SevenNet-0 (machine-learned potential) run on cubic rhenium(VI) oxide, pressure: 5 GPa finished: softest optical mode frequency at q = 0 (negative if unstable) = 115.1 cm-1
r²SCAN+rVV10 run on AlScN2 (space group P3m1) finished: average volume per atom = 12 Å3/atom
DFT-PBEsol run on 1T-titanium(IV) selenide finished: formation enthalpy = -1.1 eV atom⁻¹
DFT-r2SCAN run on TcThPO (space group P4/nmm) finished: average volume per atom = 16 Å3/atom
DFT-r2SCAN run on SnCoRh2 (space group I4/mmm) finished: net magnetization = 0.7 μB/atom [measured: saturation moment per atom 0.61 μB]
DFT-r2SCAN run on γ-magnesium dihydride (space group Pbcn) finished: ρ = 1.48 g cm⁻³, energy relative to the most stable decomposition products = -267 meV per atom, energy of cohesion = 2.39 eV atom⁻¹ [measured: MgH2 (P42/mnm): cohesive energy 658.3 kJ/mol (298 K); MgH2 (tetragonal, P42/mnm): density 1.45 g/cm³ (298 K)]
GFN1-xTB (tight binding) run on 3C-gallium monophosphide, biaxially strained by -1.5% in the (001) plane finished: average volume per atom = 22 Å3/atom [measured: unstrained GaP (F-43m): volume 20.24 Å³/atom (diffraction)]
r²SCAN+rVV10 run on KGeSb (space group P6_3mc) finished: net magnetization = 0.0 μB/atom
DFT-r2SCAN run on LiLaAu2O5 (space group P1) finished: ρ = 8.39 g cm⁻³, energy relative to the most stable decomposition products = 80 meV per atom, energy of cohesion = 4.48 eV atom⁻¹
DFT-HSE06 run on Al2MgTe4 (space group P-42m) finished: theoretical E_gap = 2.3 eV
DFT-r2SCAN run on Pt6IrMg (space group Fm-3m) finished: ⟨ε_2^inter⟩ (λ = 800–2500 nm) = 49.9, volume-normalized absorption cross-section of a small spherical particle in water, averaged over λ = 700–1350 nm = 2.1 μm² per μm³, volume-normalized absorption cross-section of a small spherical particle in water, averaged over λ = 400–700 nm = 13.9 μm² per μm³
PBEsol with the coupling to phonons run on Nb3Zr2Se (space group P4/nmm) finished: electronic specific heat coefficient γ = 29.28 mJ/(mol K²)
DFT (LDA) run on Sn2CaSb2 (space group P-3m1) finished: theoretical E_gap = 0.0 eV
DFT-r2SCAN run on SnNi5La (space group P6_3/mmc) finished: ρ = 8.86 g cm⁻³, energy relative to the most stable decomposition products = 23 meV per atom, energy of cohesion = 4.64 eV atom⁻¹, total density of states (TDOS) at E_F = 0.69 per eV per atom
DFT (LDA) run on 1T-TiSSe (space group P3m1), sheet, 2 layers finished: energy of cleavage = 0.4 J m-2
r²SCAN+rVV10 run on PbGe2Se3 (space group Cmc2_1) finished: formation enthalpy = -0.3 eV atom⁻¹
DFT-r2SCAN run on GaAuHf (space group F-43m) finished: formation enthalpy = -0.6 eV atom⁻¹
DFT-r2SCAN run on CuRuTa2 (space group I4/mmm) finished: average volume per atom = 15 Å3/atom
DFT-r2SCAN run on AuLi2F6 (space group C2/m) finished: maximum magnetic moment on an individual atom = 0.41 Bohr magnetons, net magnetization = 0.00 T, energy of the lowest non-ferromagnetic order relative to the ferromagnetic state = -13 meV per magnetic atom
DFT-r2SCAN run on SrZnC2N4 (space group Cmcm) finished: net magnetization = 0.0 μB/atom
r²SCAN+rVV10 run on Cd2Ba2LiAs3 (space group P6_3/mmc) finished: ρ = 5.61 g cm⁻³, energy relative to the most stable decomposition products = 18 meV per atom, energy of cohesion = 3.19 eV atom⁻¹
CHGNet 0.3.0+D3(BJ) (machine-learned potential) run on CdI2-type MgI2 (space group P-3m1), sheet, 1 layer finished: energy of cleavage = 0.3 J m-2
DFT-r2SCAN run on Si2O3(OH)2·3H2O (space group P1) finished: ρ = 1.57 g cm⁻³, energy relative to the most stable decomposition products = 29 meV per atom, energy of cohesion = 4.49 eV atom⁻¹
DFT-r2SCAN run on MoMgB4 (space group P6/mmm) finished: ρ = 5.00 g cm⁻³, energy relative to the most stable decomposition products = 33 meV per atom, energy of cohesion = 5.67 eV atom⁻¹, total density of states (TDOS) at E_F = 0.16 per eV per atom